When TiTe (P63/mmc) is measured, the volume is 20.34 Å³/atom (diffraction). With DFT-PBEsol, we obtain for TiTe in P-6m2 an average volume per atom of 20 Å^3/atom. With DFT-r2SCAN, we obtain for Mg4Rh7Ge6 in Im-3m an average volume per atom of 15 Å^3/atom. With DFT-r2SCAN, we obtain for Sc2InN3 in Amm2 an average volume per atom of 13 Å^3/atom. Experimentally, YAs (Fm-3m) has a volume of 24.21 Å³/atom (diffraction). Calculations on YAs in F-43m with DFT-HSE06 yield an average volume per atom of 34 Å^3/atom. Calculations on Sm3FeAlS7 in P63 with DFT-r2SCAN yield an average volume per atom of 21 Å^3/atom. Calculations on BaIrNiCu in R3m (under biaxial strain of +0.8% in the (0001) plane) with mBEEF yield an average volume per atom of 21 Å^3/atom. Experimentally, Ba3NiSb2O9 (P63mc) has a volume of 14.15 Å³/atom (diffraction). Calculations on 6H-B phase of Ba3NiSb2O9 with DFT-HSE06 yield an average volume per atom of 14 Å^3/atom. Calculations on Hf2Fe5GeB2 in P4/mbm with DFT-r2SCAN yield an average volume per atom of 12 Å^3/atom. Calculations on NbRu4Al3 in P4/mmm with DFT-HSE06 yield an average volume per atom of 14 Å^3/atom. In experiments on WO2 (P21/c), the volume is 11.09 Å³/atom (diffraction). With DFT-r2SCAN, we obtain for WO2 in I41/amd an average volume per atom of 11 Å^3/atom. Experiment gives C4H6Mn2O6 (P21/c) a volume of 9.60 Å³/atom (120 K, diffraction). With r2SCAN+U+rVV10, we obtain for C4H6Mn2O6 in P21/c an average volume per atom of 9 Å^3/atom. With DFT-r2SCAN, we obtain for BaPb3 in R-3m an average volume per atom of 34 Å^3/atom. Calculations on Bi2O2S in Fmmm with DFT-r2SCAN yield an average volume per atom of 18 Å^3/atom. With DFT-r2SCAN, we obtain for Y3Fe4Rh2Ge2Si4 in I4/mmm an average volume per atom of 16 Å^3/atom. With BEEF-vdW, we obtain for Pt3AgSn4 in P63/mmc an average volume per atom of 22 Å^3/atom. With DFT-r2SCAN, we obtain for HfMo2O8 in P63/m an average volume per atom of 22 Å^3/atom.